Computed values

Sm2CoScO6 (space group P21/c), self-trapped hole polaron by DFT (r2SCAN) → self-trapping energy 0.42 eV, energy level above the valence band maximum 1.04 eV, strain energy of the distorted lattice 0.62 eV, hopping activation energy Ea 0.14 eV
MoTc2C2 (space group P63/mmc) by DFT (LDA) → reflectivity at 58.4 nm (TDDFT) 35.3 %, reflectivity at 30.4 nm (TDDFT) 1.08 %, attenuation length at a wavelength of 58.4 nm from time-dependent DFT 4.7 nm, attenuation length at a wavelength of 30.4 nm from time-dependent DFT 11.7 nm
CdZn4Se5 (space group P3m1) by r2SCAN+SOC → valence-band spin splitting 0.00 meV, spin splitting ΔCB 0.00 meV
CaMnTi(PO4)3 (space group Cc) by r2SCAN+U → EFG tensor eigenvalue Vzz for Ca -5.17 ×10²¹ V/m², Ca-site field-gradient asymmetry parameter 0.14, Ca NQCC (absolute value) 5.10 MHz, highest nuclear quadrupole resonance frequency of calcium 1.09 MHz, EFG tensor eigenvalue Vzz for Mn 6.57 ×10²¹ V/m², Mn-site field-gradient asymmetry parameter 0.97
Mg3Gd2Ni2 (space group Cmmm) by DFT (PBEsol) (remark: without LO-TO splitting) → highest optical phonon frequency at Γ 228 cm^-1
Ag2ZnSnS4 (space group Pc) by r2SCAN+rVV10 → volume 22.7 Å³/atom
fluorite-type CoSi2 by r2SCAN-L → volume 12.6 Å³/atom; vs experimental value: volume = 12.87 Å³/atom (diffraction)
Cs8Au2S3 (space group Cmmm) by r2SCAN+rVV10 → distance between the nearest cesium and sulfur atoms 3.34 angstrom, distance between the nearest cesium and gold atoms 3.54 angstrom